CdZn3S4 (space group P-43m), at 600 K | r2SCAN | size of cubic forces relative to harmonic forces in per cent for classical thermal motion: 29 | percentage contribution of four-phonon processes to the scattering of heat-carrying phonons: 31 | percentage of κ_lat carried by phonon coherences: 3
MgB12H9(10-1) slab (space group Cm) | r2SCAN (remark: may be polar) | γ_surf: 0.6 J m-2
HgMg2S2Se (space group R3m) | r2SCAN | lowest optical phonon frequency at Γ (imaginary shown as negative): 34.82 1/cm
V2AlC(0001) on top of Mg(0001) | r2SCAN+rVV10 | W_sep: 2.70 J m-2 | d_min (film–substrate): 2.68 Å | work function difference (V2AlC minus Mg): 1.01 eV
monoclinic Al2O3(100) on top of tetragonal GeO2(100) | r2SCAN+rVV10 | W_sep: 0.85 J m-2 | d_min (film–substrate): 1.79 Å | interface dipole: -1.07 eV
double perovskite Ba2MgMoO6 | r2SCAN | B/G: 1.64 | v_l: 6.30 km/s | shear-wave speed c_s: 3.65 km/s | v_m: 4.05 km/s | Debye temperature θ_D: 510 K | minimum lattice thermal conductivity: 1.3 W/m-K
C10H12CdO8 (space group C2/c) | r2SCAN+rVV10 | elastic stiffness C46: 3.8 GPa
monoclinic MoO2(010)/K2Te(111) contact | r2SCAN+rVV10 with HSE06 band edges (remark: this method failed a lab check: a barrier's change between two metals on one substrate) | electron injection barrier: 1.80 eV | hole injection barrier: 0.980 eV
YIn3Te4 (space group R-3m) | r2SCAN | lattice constant a: 4.398 Å | unit cell dimension c: 46.51 Å
RaSi(PO4)2 (space group C2/m) | r2SCAN | conduction-band density-of-states effective mass: 0.48 m_e | 300 K effective density of conduction-band states N_C: 8.4e+18 cm⁻³ | splitting between the lowest and second-lowest conduction bands: 1.86 eV | hole effective mass m_h*: 2.4 m_e | effective hole mass for density of states calculations: 3.7 m_e | valence band effective density of states N_v at 300 K: 1.8e+20 cm⁻³
Sr4Pd3Zn (space group Pmm2) | r2SCAN | electric field gradient V_zz at Zn: 5.22 ×10²¹ V/m² | EFG asymmetry parameter η at the Zn site: 0.75 | Zn quadrupolar coupling magnitude: 15.4 MHz | Zn NQR frequency ν_NQR (highest line): 4.25 MHz
Ag2HgSnTe2S2 (space group C2), Sn vacancy | HSE06 | double donor level (+/2+) above E_v: 0.63 eV | double donor level (+/2+) below E_c: 0.02 eV | donor level (0/+) above E_v: 0.65 eV | donor level (0/+) below E_c: 0.00 eV
Cs2PuBr4F2 (space group C2/m) | r2SCAN+rVV10 | conduction-band density-of-states effective mass: 13 m_e | 300 K effective density of conduction-band states N_C: 1.2e+21 cm⁻³ | energy of the next same-spin conduction band above the lowest conduction band: 0.07 eV | energy separation to the opposite-spin conduction band minimum: 1.30 eV | hole effective mass m_h*: 2.0 m_e | effective hole mass for density of states calculations: 1.4 m_e
Aurivillius-phase calcium bismuth tantalate (space group Cmc21), bismuth antisite on the calcium site, in the growth that favours it most | r2SCAN with HSE06 band edges (remark: further charges may be stable) | defect formation energy ΔH_D,q (q = +1, E_F = E_V): -2.58 eV
LiBeP (space group P4/nmm), +0.75% uniaxial strain along [001] | PBEsol | lattice constant a: 3.578 Å | unit cell dimension c: 5.997 Å | mass per unit volume: 2.030 g/cc | mean nearest-neighbour distance: 2.337 Å | shortest P–neighbor distance in the first coordination shell: 2.218 Å | maximum first-shell P–neighbour separation r_max: 2.218 Å; vs measured: unstrained LiBeP (anti-PbFCl type, P4/nmm): density = 1.98 g/cm³; unstrained LiBeP (P4/nmm): a = 3.617, c = 6.032 Å (diffraction)
Sc2In3Al (space group Cmmm) | r2SCAN | unscreened free-carrier plasma energy ħω_p: 4.27 eV | smallest principal value of unscreened ħω_p: 3.72 eV | lowest plasmon energy: 12.95 eV | plasmonic quality factor −ε_1/ε_2 at 633 nm: 0.10 | solar absorptance α_s (opaque): 39 % | luminous transmittance T_lum for a 10 nm thin film: 19 %
NiAuSnSb (space group P3m1), (11-20) surface, 10.3 Å film | HSE06 | DOS near E_F (about ±0.2 eV): 0.378 states/eV per atom
Ag2In2SeS3 (space group C2) | r2SCAN+rVV10 | one-dimensional r.m.s. amplitude of vibration of silver atoms at 0 K: 0.058 Å | one-dimensional r.m.s. amplitude of vibration of indium atoms at 0 K: 0.044 Å | one-dimensional r.m.s. amplitude of vibration of selenium atoms at 0 K: 0.047 Å | one-dimensional r.m.s. amplitude of vibration of sulfur atoms at 0 K: 0.055 Å
Rb2RuBr6 (space group Fm-3m) | HSE06 | calculated band gap: 1.5 eV
Ti2STe3 (space group Pm) | rev-vdW-DF2 | DOS near E_F (about ±0.2 eV): 0.449 states/eV per atom
Dy5B2C5 (space group P4/ncc) | r2SCAN (remark: metallic, and in good metals electrons carry most of the heat) | B/G: 1.53 | v_l: 5.16 km/s | shear-wave speed c_s: 3.05 km/s | v_m: 3.38 km/s | Debye temperature θ_D: 410 K | minimum lattice thermal conductivity: 1.0 W/m-K
Ba5Sb2O2 (space group P4/mmm) | r2SCAN+rVV10 | formation enthalpy: -2.0 eV per atom
Ti2VS2Se4 (space group P3m1) | rev-vdW-DF2 | DOS near E_F (about ±0.2 eV): 0.406 states/eV per atom | spin polarization ratio near the Fermi energy: -38.74 % | largest on-site spin moment: 0.684 μB
post-perovskite CaPtO3 | r2SCAN | phonon frequency ω of the mode with the highest Raman intensity: 573 1/cm | area % of the strongest Raman peak: 41 | scattering efficiency of the most intense Raman band: 1200 ×10⁻⁹ per cm per sr | total Raman scattering efficiency S: 2900 ×10⁻⁹ per cm per sr | isotropic average of the electronic dielectric tensor: 6.39